Computed values

r²SCAN+rVV10 with HSE06 band edges gives an As self-interstitial in In₈As₇P (F4̄3m, cubic) a number of unpaired electrons in the +2 charge state of 1, a number of unpaired electrons in the +1 charge state of 0.00 and a number of unpaired electrons in the 0 charge state of 1. DFT-LDA predicts that Ti5MoCo4 (P4/mmm) (-1.5% biaxial strain in the (110) plane) has a calculated VBM–CBM gap of 0.00 eV. PET-OMat-S (machine-learned potential) predicts that V₂Mn₃Al (Cmmm, orthorhombic) (uniaxial strain ε = +0.8% along [100]) has a lowest zone-center optical phonon frequency (negative if imaginary) of 170.9 cm^-1. SCAN+rVV10 predicts that ZrS3 (P21/m) (+6.75% shear strain between [001] and [010]) has a calculated VBM–CBM gap of 1.43 eV. Experimentally, unstrained ZrS3 (monoclinic, P21/m) has an optical gap of 2.17 eV (single crystal, optical transmission). r²SCAN+rVV10 predicts that C6H18HgMnN4Sb2Se5 (P-1) has a calculated VBM–CBM gap of 1.68 eV. r²SCAN + spin-orbit coupling gives Rb2SeS (Cmcm) a valence-band spin splitting of 0.00 meV, a spin-splitting coefficient αVB of 0.00 eV Å, a conduction-band spin splitting Δc of 0.00 meV and a conduction band spin splitting parameter αc of 0.00 eV Å. r²SCAN predicts that PuWN₃ (Ama2, orthorhombic) has a W–N nearest-neighbor distance of 1.80 Å and a Pu–N nearest-neighbor distance of 2.32 Å. r²SCAN+rVV10 gives Rb₂InSb₂ (C2/m, monoclinic) a resistivity × MFP, worst axis of 551 ×10⁻¹⁶ Ω m². r²SCAN gives Zr₅CoZn₄ (P4/mmm, tetragonal) an electron occupation of the 4d subshell per zirconium atom of 3.5, an occupied Zr 4d band center relative to the Fermi level of -1.75 eV, an electron occupation of the 3d subshell per cobalt atom of 7.7, an occupied Co 3d band center relative to the Fermi level of -2.36 eV, an electron occupation of the 3d subshell per zinc atom of 9.9 and an occupied Zn 3d band center relative to the Fermi level of -7.25 eV. r²SCAN predicts that La₂CuZn (P4/mmm, tetragonal) has an avg. Bader vol. (La) of 24.9 Å³, an avg. Bader vol. (Cu) of 24.9 Å³ and an avg. Bader vol. (Zn) of 26.8 Å³. HSE06 + spin-orbit coupling gives electrons in the conduction band of cubic AlN (F4̄3m, cubic) a Seebeck coefficient (1e+18 cm⁻³ doping, 900 K) of -603 uV/K, a Seebeck coefficient (1e+19 cm⁻³ doping, 900 K) of -406 uV/K, a Seebeck coefficient (1e+20 cm⁻³ doping, 900 K) of -215 uV/K and a Seebeck coefficient (1e+21 cm⁻³ doping, 900 K) of -70 uV/K. r²SCAN predicts that Ti₄ZnGaC₂ (P6̄m2, hexagonal) has a ΔHf of -0.73 eV per atom. r²SCAN+rVV10 predicts that SrZrSb₂ (R3m, rhombohedral) has a bare conduction-electron plasma energy Ep of 2.49 eV, a minimum unscreened plasma energy over polarizations of 2.05 eV, a lowest bulk plasmon energy of 14.28 eV, a fraction of incident sunlight absorbed by an opaque specimen of 59 %, a light transmittance τv of a 10 nm layer of 46 % and a bandwidth of hyperbolic dispersion of 0.00 eV. r²SCAN+U predicts that K2InVF6 (P-1) has a hull distance of 71 meV atom⁻¹ and a crystal density of 3.46 g cm⁻³. r²SCAN shifted to the HSE06 gap gives CsPuO₄ (P2₁/c, monoclinic) a RI at 589 nm (vibration direction 28° from a) of 2.08, a refractive index along the b axis at 589 nm of 2.14 and a n (λ = 589 nm, E at 29° to c) of 2.18. r²SCAN predicts that Sr₂ZnSbN (P2₁/m, monoclinic) has an RMS displacement per Cartesian direction of N atoms at 0 K of 6.5 pm, an RMS displacement per Cartesian direction of N atoms at 300 K of 10.2 pm, an RMS displacement per Cartesian direction of Zn atoms at 0 K of 4.5 pm, an RMS displacement per Cartesian direction of Zn atoms at 300 K of 9.9 pm, an RMS displacement per Cartesian direction of Sr atoms at 0 K of 4.3 pm and an RMS displacement per Cartesian direction of Sr atoms at 300 K of 9.6 pm. r²SCAN predicts that the (101) surface of CaCo2Si2 (I4/mmm) (ending in Si over Co) has a mean of the two principal surface stresses (tension positive) of -0.6 N/m. r²SCAN predicts that Cs3WH7 (Fmm2) has a hull distance of 57 meV atom⁻¹, a cohesive energy per atom of 2.59 eV per atom, a crystal density of 4.68 g cm⁻³ and a ΔEf with SOC of -0.188 eV per atom. DFT-LDA gives rocksalt AgBr (Fm3̄m, cubic) a volume of 21.8 Å³/atom. In experiments on it, the volume is 24.07 Å³/atom (diffraction). r²SCAN gives a (1 1 0)-oriented Hg2CuTi-type Mn₂CoGa surface (6.0 Å thick film) a total magnetic moment per atom of 2.18 μ_B/atom. PET-OMAD-S+D3(BJ) (machine-learned potential) gives Ga₅NP₄ (R3m, rhombohedral) an elastic stiffness coefficient c44 of 42.16 GPa, a ν (Hill average) of 0.284, a Vickers hardness (empirical model) of 7.095 GPa, a polycrystalline longitudinal elastic wave velocity vl of 5.860 km s⁻¹, a vt (polycrystal) of 3.216 km s⁻¹ and a Debye temperature from elastic constants of 408.9 K. PET-OMAD-S (machine-learned potential) gives Sr₃CaSb₄N₄ (Cm, monoclinic) a volume of 22.6 Å³/atom. r²SCAN+U predicts that V₄Si₄O₁₃ (P1̄, triclinic) has a G of 54.6 GPa, a modulus of elasticity of 143 GPa, a Poisson coefficient of 0.31, a crystal density of 3.68 g cm⁻³, a bulk modulus under hydrostatic loading of 125 GPa and a universal anisotropy index (5G_V/GR + KV/KR − 6) of 0.61. HSE predicts that AgCrO₄ (Cmcm, orthorhombic) has an electronic contribution to the dielectric constant of 6.40, an index of refraction (n) of 2.53, a n_max − n_min of 0.352, a sub-bandgap reflectance of 0.188 and an electronic polarizability volume of 12.9 Å³ per formula unit.